1. Rb2HgF6 in Fm-3m: HSE calculated minimum direct band gap 2.50 eV, bandgap calculated with spin–orbit coupling (SOC) 2.39 eV
2. corundum-type Cr2O3: PBE+D3 calculated minimum direct band gap 1.64 eV; vs measured: Cr2O3 (corundum, R-3c): smallest direct gap = 3.2 eV (film, 300 K, UV-Vis-IR absorption)
3. CuGe2O5 in Pnma: HSE calculated minimum direct band gap 4.35 eV, ρ 4.44 g/cm^3
4. RbHgScTe3 in Cmcm: r2SCAN+rVV10 calculated minimum direct band gap 1.00 eV, bandgap calculated with spin–orbit coupling (SOC) 0.79 eV
5. Fe3O2F2 in Pmma: HSE calculated minimum direct band gap 2.14 eV
6. Nd4V5Si4O22 in P-1: r2SCAN+U (remark: 4f levels left out) calculated minimum direct band gap 0.38 eV
7. beta-Li3N: r²SCAN calculated minimum direct band gap 2.73 eV
8. Ag2ReCl6 in P-31m: HSE calculated minimum direct band gap 2.60 eV
9. YBO3 in R-3c: HSE calculated minimum direct band gap 7.06 eV, bandgap calculated with spin–orbit coupling (SOC) 7.04 eV, ρ 4.14 g/cm^3, energy relative to the most stable decomposition products 35 meV atom⁻¹
10. C20H24N8O6S6 in P-1: HSE calculated minimum direct band gap 0.87 eV, bandgap calculated with spin–orbit coupling (SOC) 0.84 eV
11. RaSrCu4O8 in Cmmm: HSE calculated minimum direct band gap 3.02 eV, ρ 5.40 g/cm^3, energy relative to the most stable decomposition products 10 meV atom⁻¹
12. NiTeO3 in Pnma: HSE calculated minimum direct band gap 3.83 eV, ρ 6.68 g/cm^3, energy relative to the most stable decomposition products 58 meV atom⁻¹
13. LaBi3Te6 in P21/m: HSE calculated minimum direct band gap 1.13 eV
14. LaMnSbO6 in P312: HSE calculated minimum direct band gap 4.41 eV
15. RbCd4AsP2 in R-3m: r2SCAN+rVV10 calculated minimum direct band gap 0.26 eV
16. Rb2AuH in Cmcm: r2SCAN+rVV10 calculated minimum direct band gap 0.53 eV, bandgap calculated with spin–orbit coupling (SOC) 0.56 eV